DFT results

wurtzite-stannite CdCu2S4Si; r2SCAN0; lattice constant a 7.617 Å; lattice constant b 6.472 Å; lattice constant c 6.244 Å [lab value: a = 7.6, b = 6.48, c = 6.25 Å (diffraction, on the paper's own axes)]
Cs2F9KV2 (P63/mmc); PBE+U; lattice constant a 6.272 Å; lattice constant c 15.51 Å
AgCu2MnSe4 (Fmm2); r2SCAN; lattice constant a 8.009 Å; lattice constant b 8.017 Å; lattice constant c 11.11 Å; density 5.642 g/cm³; mean distance to the nearest neighbour 2.410 Å
GeP4Rb4Se12 (Pca21); PBE; lattice constant a 14.986 Å; lattice constant b 7.515 Å; lattice constant c 24.976 Å [lab value: a = 14.188, b = 7.357, c = 24.291 Å (293 K, diffraction, on the paper's own axes)]
Al2AsIn3N4 (R3m); r2SCAN; lattice constant a 3.519 Å; lattice constant c 43.77 Å; density 5.617 g/cm³; mean distance to the nearest neighbour 2.048 Å; shortest distance between two atoms 1.850 Å
tetragonal Ge2Mo, Sn incorporated on the Ge sublattice (Sn(Ge)), 1 in 18; r2SCAN; lattice constant a 3.335 Å; lattice constant c 8.252 Å; mean distance from the doped site to its 10 nearest neighbours 2.784 Å; change in volume per atom 1.732 %
ordered GaAs0.25Sb0.75 (I-42m), Se incorporated on the As sublattice (Se(As)), 1 in 4; r2SCAN; lattice constant a 6.060 Å; lattice constant c 12.02 Å; mean distance from the doped site to its 4 nearest neighbours 2.595 Å; change in volume per atom 1.400 %
Cs2HI (P4/mbm), +0.5% biaxial strain in the (001) plane; r2SCAN; lattice constant a 8.936 Å; lattice constant c 4.353 Å; density 3.762 g/cm³; mean distance to the nearest neighbour 3.313 Å; shortest distance from H to its first shell of neighbours 3.099 Å; longest distance from H to its first shell of neighbours 3.099 Å
Er (P63/mmc); SCAN; lattice constant a 3.526 Å; lattice constant c 5.545 Å [lab value: a = 3.559, c = 5.588 Å (hcp, 298 K)]
CdHg2Te6Zn3 (P3m1); r2SCAN; lattice constant a 4.474 Å; lattice constant c 22.09 Å; density 6.398 g/cm³; mean distance to the nearest neighbour 2.719 Å
Mo3Nb (Immm); r2SCAN; lattice constant a 3.185 Å; lattice constant b 4.502 Å; lattice constant c 18.02 Å; density 9.787 g/cm³; mean distance to the nearest neighbour 2.739 Å; mean distance from Mo to its 8 nearest neighbours 2.756 Å
antifluorite Mg2Pb; r2SCAN+D3; lattice constant a 6.781 Å [lab value: a = 6.836 Å (antifluorite, 298 K)]
Bi2O4Sr (R-3m), Pb incorporated on the Bi sublattice (Pb(Bi)), 1 in 8; r2SCAN+D3(BJ); lattice constant a 3.961 Å; lattice constant c 29.53 Å; mean distance from the doped site to its nearest neighbour 2.061 Å; change in volume per atom -0.261 %
ordered Ga0.5Al0.5Te0.5S0.5 (P3m1), -0.8% biaxial strain in the (0001) plane; r2SCAN+D3(BJ); lattice constant a 3.805 Å; lattice constant c 8.188 Å; density 4.147 g/cm³; mean distance to the nearest neighbour 2.450 Å; shortest distance from S to its first shell of neighbours 2.374 Å; longest distance from S to its first shell of neighbours 2.374 Å
ordered Sn0.2Ge0.4Si0.4 (Imm2), +3% uniaxial strain along [100]; r2SCAN; lattice constant a 4.183 Å; lattice constant b 4.058 Å; lattice constant c 28.58 Å; density 4.383 g/cm³; mean distance to the nearest neighbour 2.475 Å; shortest distance from Si to its first shell of neighbours 2.407 Å
Al3CuRh2 (Cmmm); r2SCAN; lattice constant a 4.210 Å; lattice constant b 12.70 Å; lattice constant c 2.959 Å; density 7.356 g/cm³; mean distance to the nearest neighbour 2.565 Å
cubic Mg2Si, at 3 GPa; r2SCAN; lattice constant a 6.231 Å; density 2.106 g/cm³; mean distance to the nearest neighbour 2.698 Å; shortest distance from Si to its first shell of neighbours 2.698 Å; longest distance from Si to its first shell of neighbours 2.698 Å; change in volume -4.527 % [lab value: Mg2Si (Fm-3m) at ambient pressure: density 1.94 g/cm³ (300 K); Mg2Si (antifluorite, Fm-3m) at ambient pressure: a = 6.338 Å (298 K)]
Ba2LaNbO6 (I4/m); HSE06; lattice constant a 6.062 Å; lattice constant c 8.729 Å; density 6.239 g/cm³; mean distance to the nearest neighbour 2.187 Å
AgNb6Pt (Pm-3); r2SCAN; lattice constant a 5.196 Å
LaCu2Ga3 (P6/mmm); r2SCAN; lattice constant a 5.414 Å; lattice constant c 4.085 Å; density 7.611 g/cm³; mean distance to the nearest neighbour 2.664 Å
CoPd2Pt2 (I4/mmm); r2SCAN; lattice constant a 2.716 Å; lattice constant c 19.47 Å; density 15.31 g/cm³; mean distance to the nearest neighbour 2.661 Å; shortest distance between two atoms 2.625 Å
AgPd (Fddd); r2SCAN; lattice constant a 5.657 Å; lattice constant b 5.661 Å; lattice constant c 7.994 Å; density 11.12 g/cm³; mean distance to the nearest neighbour 2.828 Å; mean distance from Pd to its 12 nearest neighbours 2.828 Å
Al3Ga2In2N7 (R3m), Sn incorporated on the Ga sublattice (Sn(Ga)) (site 1 of 2), 1 in 6; r2SCAN; lattice constant a 3.255 Å; lattice constant c 56.60 Å; mean distance from the doped site to its 4 nearest neighbours 2.090 Å; change in volume per atom 2.141 %
Au2Cu (Cmcm), +2% biaxial strain in the (001) plane; r2SCAN; lattice constant a 3.723 Å; density 15.95 g/cm³; mean distance to the nearest neighbour 2.740 Å; shortest distance from Au to its first shell of neighbours 2.730 Å; strain normal to the (001) plane -2.675 %
Ru3Ta5 (P4/mmm); r2SCAN; lattice constant a 3.170 Å; lattice constant c 12.97 Å; density 15.39 g/cm³; mean distance to the nearest neighbour 2.745 Å
H6K2NaRh (P-3m1); r2SCAN; lattice constant a 5.821 Å; lattice constant c 5.625 Å
Pt3S3Se5Sn (Pm); r2SCAN+D3(BJ); lattice constant a 6.364 Å; lattice constant b 3.680 Å; lattice constant c 11.11 Å
C4H12Si (Pnma), at 6 GPa; HSE06+D3; lattice constant a 11.70 Å; lattice constant b 7.028 Å; lattice constant c 5.654 Å; density 1.261 g/cm³; mean distance to the nearest neighbour 1.130 Å; shortest distance from C to its first shell of neighbours 1.083 Å [lab value: C4H12Si (Pnma): a = 13.131, b = 8.198, c = 6.329 Å (single crystal, 100 K, single-crystal X-ray diffraction, on the paper's own axes)]
AlLa (Cmcm); revPBE+D3; lattice constant a 9.349 Å; lattice constant b 7.631 Å; lattice constant c 5.617 Å
Be2Sn2PAs3 (C2), S substituting for P, 1 in 6; r2SCAN; lattice constant a 12.43 Å; lattice constant b 5.573 Å; lattice constant c 5.575 Å; mean distance from the doped site to its 2 nearest neighbours 2.188 Å; change in volume per atom 0.077 %
MgTe (R-3m); rev-vdW-DF2; lattice constant a 4.643 Å; lattice constant c 21.24 Å; density 3.817 g/cm³; mean distance to the nearest neighbour 2.801 Å [lab value: MgTe (wurtzite, P63mc): density 3.85 g/cm³]